DFT results

trigonal CaCu₂MgSi₂ (P3̄m1) was studied in DFT-r2SCAN, where its G-modulus equals 55.5 GPa, its Young modulus equals 135 GPa, its Poisson's ratio ν equals 0.22, its mass density equals 4.03 g/cm^3, its B equals 77.0 GPa and its universal anisotropic index equals 0.66. CH3N3O2S (P-1) (+3% uniaxial strain along [001], other dimensions held) was studied in HSE06+BSE, where its ground-state direct-exciton binding energy equals 4.054 eV and its lowest bright exciton energy equals 4.295 eV. tetragonal AgMgSc (I4mm) was studied in DFT-r2SCAN, where its mean imaginary part of the interband dielectric function from 800 to 2500 nm equals 24. a film of hexagonal BN(0001) on tetragonal HgCdTe₂(001) [zincblende (100)] was studied in r2SCAN+rVV10 with HSE06 band edges, where its valence band offset (BN relative to HgCdTe₂) equals -2.10 eV and its conduction band offset (BN relative to HgCdTe₂) equals 2.98 eV. P-type transport in trigonal CaF₆Zn₂ (P3̄1m) was studied in HSE06 + spin-orbit coupling, where its 600 K Seebeck coefficient when doped to 1e+18 carriers per cubic centimeter equals 832 uV/K, its 600 K Seebeck coefficient when doped to 1e+19 carriers per cubic centimeter equals 634 uV/K, its 600 K Seebeck coefficient when doped to 1e+20 carriers per cubic centimeter equals 435 uV/K and its 600 K Seebeck coefficient when doped to 1e+21 carriers per cubic centimeter equals 238 uV/K. Within HSE06+BSE, a two-dimensional (2D) nanosheet of rhombohedral silicon carbide (SiC) (R3m) (3-layer-thick film) is found to have a ground-state direct-exciton binding energy of 0.453 eV and a lowest bright exciton energy of 2.309 eV. Within DFT-r2SCAN, BaCu2Sb2 (I4/mmm) is found to have a reflectivity (450 nm) of 46 %, a reflectivity (550 nm) of 47 %, a reflectivity (633 nm) of 45 % and a reflectivity (650 nm) of 44 %. Within DFT-HSE06, LiPrAg2P2 (P-3m1) (remark: 4f levels left out) is found to have a calculated direct band gap of 1.07 eV. ZrCuSiAs-type AsMnOSm (P4/nmm) was studied in DFT-r2SCAN (remark: 4f moments left out), where its largest site-resolved magnetic moment equals 3.84 μ_B, its magnetization equals 0.00 T and its magnetic energy difference ΔE = E_other − EFM (lowest-energy other order) equals -496 meV per magnetic atom. Within DFT-r2SCAN, a neutral germanium vacancy in tetragonal GeVZr (I4/mmm) (Ge-rich chemical potentials) is found to have a formation energy before relaxation of 4.10 eV and a change in total magnetization of 0.0 μ_B. Within DD-RSH-CAM, a carbon substitutional on hafnium in orthorhombic hafnium oxide (HfO₂) (Pca2₁) is found to have a zero-phonon line (ZPL) for electron capture at q = +1 of 5.46 eV, a lattice relaxation energy for electron capture by the +1 charge state of 1.50 eV, a mean energy of the phonons coupled to electron capture by a center of charge +1 of 54 meV, a Huang–Rhys factor S (lower bound, electron capture, q = +1) of 27.9, a classical barrier for electron capture by multiphonon emission at a center of charge +1 of 2.62 eV and a free-to-bound emission peak (radiative electron capture, initial q = +1) of 3.96 eV. When TaReSi (orthorhombic TiFeSi type, Ima2) is measured, the electron–phonon coupling constant is 0.63 (ceramic, by McMillan's formula, specific heat and Tc). Within DFT-PBEsol, TaReSi (P-62m) is found to have a basal-plane ρe-ph at 300 K of 251.3 uOhm cm, a 300 K lattice-scattering resistivity along c of 91.85 uOhm cm, an electron-phonon mass enhancement parameter λ of 1.693 and an electron MFP at 300 K of 1.502 nm. CdZnSSe (P3m1) (-1.6% biaxial strain in the (0001) plane) was studied in DFT-r2SCAN (remark: without LO-TO splitting), where its highest-frequency Γ mode without LO–TO splitting equals 336 cm⁻¹. Within DFT-r2SCAN, cubic InO₆PtSr₂ (Fm3̄m) is found to have an enthalpy of formation of -1.91 eV per atom. monoclinic Ag₂Ba₂Ca₃ (C2/m) was studied in DFT-r2SCAN, where its d ln μ/d ln V of the magnetic moment μ equals -0.24 and its B equals 18.8 GPa. orthorhombic AlAs₄In₄P (Imm2) (uniaxial ε_[100] = +3%, ε⊥ = 0) was studied in DFT-r2SCAN, where its ΔE vs. the undeformed cell equals 8.148 meV atom⁻¹ and its uniaxial normal stress (compression negative) equals 3.175 GPa. MgZr3N (Cmcm) was studied in DFT-r2SCAN, where its CIE L* equals 77, its CIELAB a* equals 3, its CIELAB b* equals 5 and its CIELAB chroma C* equals 6. Within r2SCAN+rVV10 with HSE06 band edges, a selenium vacancy in orthorhombic BaCuSe₃Y (Cmcm) (8f (0, 0.36, 0.56), growth conditions giving the lowest defect formation energy) (remark: further charges may be stable) is found to have a ΔHf (EF = E_VBM + Eg/2) of 2.60 eV. Within r2SCAN+U, trigonal Br₆MgNaU (P3̄1c) is found to have a conduction-band effective mass of 4.00 m₀. orthorhombic Li₂O₄ScTi (Imm2) was studied in r2SCAN+U, where its b-axis hole mass mh,b equals 9.6 m₀, its hole effective mass along c equals 10 m₀ and its hole mass along the a-axis equals 44 m₀. hexagonal chromium titanium aluminum carbide (TiCr₂AlC₂) (P6₃/mmc) (external pressure of 5 GPa) was studied in OFR2, where its calculated energy gap equals 0.00 eV. Within DFT-r2SCAN, rhombohedral Os₂Ti₅ (R3̄m) is found to have a calculated SOC-corrected band gap of 0.00 eV. The (1-10) surface of Tm3Bi13O24 (P1) was studied in DFT-r2SCAN, where its surface energy per unit area equals 0.56 J/m². Within DFT-r2SCAN, monoclinic Cd₆S₂Se₃Te (Cm) is found to have an enthalpy of formation of -0.73 eV per atom.